DFT results

L12 CrPt3 in Pm-3m, -1.5% biaxial strain in the (001) plane by WC → electronic density of states near the Fermi level (within about 0.2 eV) 1.208 states/eV per atom, spin polarisation of the electronic states near the Fermi level 57.58 %, highest spin moment of any atom 2.660 Bohr magnetons; vs experimental value: unstrained CrPt3 (Pm-3m): ordered moment 2.88 μB (for Cr, polarized neutron diffraction)
CaCo2SiSb in I4mm, +1.2% biaxial strain in the (001) plane by HSE06 → electronic density of states near the Fermi level (within about 0.2 eV) 0.229 states/eV per atom, E_strain 3.218 meV per atom, mean biaxial stress (tension positive) 2.454 GPa
Ti₃VC₂As₂ in P3m1, trigonal by r2SCAN+D3(BJ)+SOC → electronic density of states near the Fermi level (within about 0.2 eV) 0.518 states/eV per atom
AuSn in Pm3̄m, cubic by AM05 → electronic density of states near the Fermi level (within about 0.2 eV) 0.428 states/eV per atom, Fermi velocity averaged over the Fermi surface 12.22 10⁵ m/s
Mo₄GaC₂P in P6̄m2, hexagonal by vdW-DF-cx → electronic density of states near the Fermi level (within about 0.2 eV) 0.598 states/eV per atom
V₂In in I4/mmm, tetragonal, +3% [001] uniaxial strain by optB88-vdW → electronic density of states near the Fermi level (within about 0.2 eV) 0.729 states/eV per atom, Fermi velocity averaged over the Fermi surface 3.471 10⁵ m/s, E_strain 6.098 meV per atom, uniaxial stress (+ tensile, − compressive) 4.071 GPa
Ti3CrGe4 in R-3m by r2SCAN → electronic density of states near the Fermi level (within about 0.2 eV) 0.388 states/eV per atom, spin polarisation of the electronic states near the Fermi level 12.06 %, highest spin moment of any atom 2.864 Bohr magnetons
PdAg₅ in Cmmm, orthorhombic by PBEsol → electronic density of states near the Fermi level (within about 0.2 eV) 0.265 states/eV per atom
Zr2GeC in R-3m by r2SCAN → electronic density of states near the Fermi level (within about 0.2 eV) 0.419 states/eV per atom, Fermi velocity averaged over the Fermi surface 5.381 10⁵ m/s, direction-averaged Drude plasma frequency 4.789 eV, basal-plane Drude plasma energy ħω_p 5.181 eV, ω_p ∥ c 3.887 eV, ⟨ρλ⟩ (orientational average) 14.25 10⁻¹⁶ Ω m²
ScTi₃ in Pmmn, orthorhombic by GAM → electronic density of states near the Fermi level (within about 0.2 eV) 1.095 states/eV per atom
Ag₂CuIn₂ in C2/m, monoclinic, +3% (010) biaxial strain, out-of-plane dimension fixed by WC → electronic density of states near the Fermi level (within about 0.2 eV) 0.326 states/eV per atom
Ta4InC2P in P-6m2 by LAK → electronic density of states near the Fermi level (within about 0.2 eV) 0.373 states/eV per atom
Hf₂Nb₃Te₄ in Cm, monoclinic by HSE06 → electronic density of states near the Fermi level (within about 0.2 eV) 0.344 states/eV per atom
PdCu₂Si in I4̄m2, tetragonal by WC → electronic density of states near the Fermi level (within about 0.2 eV) 0.391 states/eV per atom
SrZnGa in Imm2, (100) surface, 4.6 Å film by r2SCAN → electronic density of states near the Fermi level (within about 0.2 eV) 0.658 states/eV per atom
MoRh₆Ga in P4/mmm, tetragonal by r2SCAN → electronic density of states near the Fermi level (within about 0.2 eV) 0.609 states/eV per atom
NbVRu₃Pb₂ in R3m, rhombohedral, using the NbVRu₃Ge₂ cell parameters by TPSS → electronic density of states near the Fermi level (within about 0.2 eV) 0.092 states/eV per atom
ScHfAl₄ in F4̄3m, cubic by r2SCAN → electronic density of states near the Fermi level (within about 0.2 eV) 0.313 states/eV per atom
LaFeSi3 in I4mm by r2SCAN → electronic density of states near the Fermi level (within about 0.2 eV) 0.440 states/eV per atom
KMoCl6 in R-3 by vdW-DF → electronic density of states near the Fermi level (within about 0.2 eV) 0.743 states/eV per atom, spin polarisation of the electronic states near the Fermi level 99.94 %, highest spin moment of any atom 0.902 Bohr magnetons
Ti2NbSn in Ama2 by PBEsol → electronic density of states near the Fermi level (within about 0.2 eV) 1.573 states/eV per atom, G_Hill 33.86 GPa, VRH-averaged elastic modulus E 93.96 GPa, polycrystalline Poisson's ratio ν (Hill average) 0.388, polycrystalline longitudinal sound velocity 5.049 km s⁻¹, transverse elastic wave velocity in the polycrystal 2.163 km s⁻¹
TaPd₂ in Immm, orthorhombic, (100) surface plane, film thickness 4.3 Å by HISS+SOC → electronic density of states near the Fermi level (within about 0.2 eV) 0.479 states/eV per atom
Ta5Ru in Cmmm by HSE06 → electronic density of states near the Fermi level (within about 0.2 eV) 0.686 states/eV per atom
AuIn₃Bi₃ in I4mm, tetragonal by r2SCAN (remark: doubtful) → electronic density of states near the Fermi level (within about 0.2 eV) 0.427 states/eV per atom